Simulation summary

* monoclinic C$_{14}$Cl$_2$F$_8$ [P2$_1$/c]: r2SCAN+D4 atomic volume 12 Å3/atom; vs experiment: volume 12.67 Å³/atom (193 K, diffraction)
* monoclinic Pd$_2$FeF$_8$ [C2/m]: r2SCAN+U atomic volume 13 Å3/atom
* wakefieldite-(Nd) (neodymium vanadate): LAK atomic volume 15 Å3/atom; vs experiment: volume 14.39 Å³/atom (diffraction)
* thortveitite-type zinc pyrovanadate: r²SCAN atomic volume 12 Å3/atom; vs experiment: volume 12.71 Å³/atom (diffraction)
* rhombohedral MnV$_3$Nb$_2$ [R$\bar{3}$m]: r²SCAN atomic volume 15 Å3/atom
* monoclinic YEuLiSe$_3$ [C2/m]: r²SCAN atomic volume 25 Å3/atom
* rhombohedral ordered AlSb$_{0.8}$As$_{0.2}$ [R$\bar{3}$m]: GGA-PBEsol atomic volume 22 Å3/atom
* YZr2Zn [Immm]: r²SCAN atomic volume 23 Å3/atom
* cubic Sn$_2$Sc$_6$B [Fm$\bar{3}$m]: r²SCAN atomic volume 21 Å3/atom
* Cs2Ag2HfS4 [C222]: r2SCAN+rVV10 atomic volume 28 Å3/atom
* rhombohedral Al$_3$ZnMg$_2$ [R$\bar{3}$m]: r²SCAN atomic volume 18 Å3/atom
* trigonal AlNa$_3$O$_2$ [P$\bar{3}$m1]: r²SCAN atomic volume 15 Å3/atom
* monoclinic AuAgPt$_2$ [P2/m], under biaxial strain of -1% in the (001) plane: r2SCAN+SOC atomic volume 16 Å3/atom
* SiSSe [I212121]: r²SCAN atomic volume 24 Å3/atom
* tetragonal PbFe$_7$ [I4/mmm]: EAM (force field) atomic volume 14 Å3/atom
* hexagonal V (vanadium) [P6$_3$/mmc]: MACE-MPA-0 (machine-learned potential) atomic volume 14 Å3/atom; vs experiment: V (Im-3m): volume 13.83 Å³/atom (298 K, diffraction)